Compound, Space group, Case, Functional, Remark, Result, observed
amorphous 63.9Nb2O5·24.6SiO2·11.5TiO2, -, -, r2SCAN+rVV10, a learned potential made the glass; the cells have voids, electronic dielectric constant 3.99; static dielectric constant 20.0, -
CoMnGe, "P6_3mc, no. 186", -, r2SCAN, the magnetic order is undecided, net moment 0.00 μB per atom, "CoMnGe (Pnma): saturation moment per atom 1.387 μB (polycrystal, 5 K, SQUID magnetometry)"
InNiZr2, "P4/mmm, no. 123", -, HISS, -, mean Fermi velocity 3.518 10⁵ m/s; shear modulus (Hill average) 24.16 GPa; Young's modulus (Hill average) 67.99 GPa; elastic constant C11 141.5 GPa; elastic constant C12 123.8 GPa; elastic constant C13 98.48 GPa, -
C24H34CoN2O10, "P-1, no. 2", -, r2SCAN+rVV10, -, elastic constant (C44) 12.6 GPa; elastic constant (C55) 13.7 GPa; elastic constant (C66) 11.3 GPa; elastic constant (C14) 7.2 GPa; elastic constant (C15) 6.8 GPa; elastic constant (C16) 1.4 GPa, -
AsTe3, "Cmmm, no. 65", -, r2SCAN+rVV10, -, energy of formation 0.11 eV per atom, -
wulfenite (PbMoO4), I41/a, -, r2SCAN+rVV10, -, bulk modulus 80 GPa, "bulk modulus 64 GPa (scheelite, single crystal, single-crystal x-ray diffraction up to 4 GPa)"
ordered Ba0.5Ca1.5Si5O3N6, "P1, no. 1", -, r2SCAN, -, bulk over shear modulus 2.12; longitudinal sound speed 8.28 km/s; transverse sound speed 4.45 km/s; mean sound speed 4.97 km/s; Debye temperature 645 K; minimum lattice thermal conductivity 1.8 W/(m K), -
Al3CaSr2, "P4/mmm, no. 123", using the Sr2CaMg3 cell parameters, revTPSS, -, density of states within about 0.2 eV of the Fermi level 0.634 states/eV per atom, -